At the r2SCAN fit to orders level, sodium manganese indium sulfide (NaMnInS₃) [R3m] (transition: Néel) shows a Curie–Weiss temperature ΘCW from exchange parameters fitted to magnetic orderings of -803 K.
At the GGA-PBEsol level, nickeline (NiAs) [P63/mmc] (-1% biaxial strain in the (11-20) plane) shows a cell volume per atom of 13.7 Å^3/atom. In experiments on unstrained NiAs (P63/mmc), the volume is 14.07 Å³/atom (diffraction).
At the RPBE level, a freestanding sheet of 3R-molybdenum(IV) sulfide (number of layers: 3) shows a calculated band gap Eg of 1.03 eV.
According to r2SCAN+U, lithium iron dioxide [P4₁2₁2] has a calculated density of 3.42 g/cm^3 and an E_compound − E_competing phases of 26 meV per atom. Measurements on LiFeO2 (cubic, Fm-3m) find a density of 4.368 g/cm³ (single crystal).
According to DD-RSH-CAM with spin-orbit coupling, zinc aluminum sulfide [P3m1] has a calculated DD-RSH-CAM minimum direct gap minus fundamental gap of 0.46 eV.
According to GGA-PBEsol, gamma-molybdenum monocarbide [P6̄m2] (+0.75% uniaxial deformation along [112̄0]) has an electron-phonon mass enhancement parameter λ of 0.175 and a mean free path le of conduction electrons at 300 K of 22.90 nm. In the lab, unstrained MoC (phase not stated) shows an electron–phonon coupling constant of 0.67.
According to r²SCAN, lead platinum oxide (PbPtO₃) [Cmcm] has a calculated density of 11.41 g/cm^3, an E_compound − E_competing phases of 40 meV per atom and an E_coh of 4.28 eV/atom.
At the r2SCAN+rVV10 level, RhReAs₂Te₂ [P2₁] shows a calculated density of 9.49 g/cm^3, an E_coh of 4.49 eV/atom and a D(EF) of 0.16 per eV per atom.
According to r²SCAN, La2RuCuH2 [R3m] has a calculated density of 6.66 g/cm^3, an E_compound − E_competing phases of 118 meV per atom, an E_coh of 4.13 eV/atom and a D(EF) of 0.34 per eV per atom.
According to PBEsol+DMFT at 600 K with a fixed double counting, paramagnetic, G-phase Nb6Fe16Si7 [Fm-3m] has a DMFT bandgap Eg in the PM phase of 0.0 eV, a DFT+DMFT mass enhancement factor of 1.6, a Sommerfeld parameter γ per f.u. in dynamical mean-field theory (DMFT) of 114.5 mJ/(mol K²), a max. local √⟨m_z²⟩ (DMFT) of 1.88 μ_B and a maximum persistent local magnetic moment along one axis in the paramagnetic state (DMFT) of 0.6 μ_B.
At the GGA-PBEsol level, NaCl-type strontium monoselenide (+1.5% isotropic strain within the (001) plane) shows a calculated density of 4.516 g/cm^3, a mean nearest-neighbour distance of 3.089 Å, a shortest Sr–X distance (X in the first shell) of 3.089 Å, a longest Sr–neighbour distance in the first coordination sphere of 3.149 Å and a lattice strain perpendicular to the (001) planes of -0.407 %. When unstrained SrSe (Fm-3m) is measured, the density is 4.54 g/cm³.
According to r2SCAN+U+rVV10, SrMn2O4 [P2/c] has a magnetic moment of 0.00 μB per atom.
At the GGA-PBEsol level, anatase (titania) shows a total (electronic + ionic) dielectric constant of 48.5. When it is measured, the static permittivity is 31 (anatase, average over directions).
At the HSE level, lithium calcium antimonide (Li₂Ca₃Sb₄) [P2₁/c] shows a calculated smallest valence-to-conduction band separation at the same k-point of 0.85 eV.
According to GGA-PBE, thallium bismuth bromide (Tl₃BiBr₆) [P2₁/c] has an enthalpy of formation of -0.85 eV/atom.
At the GW (G₀W₀@PBEsol) level, bulk Janus 2H-MoSSe shows a calculated band gap Eg of 1.10 eV. In the lab, MoSSe (P3m1) shows an optical gap of 1.68 eV (film, 1 layer, photoluminescence).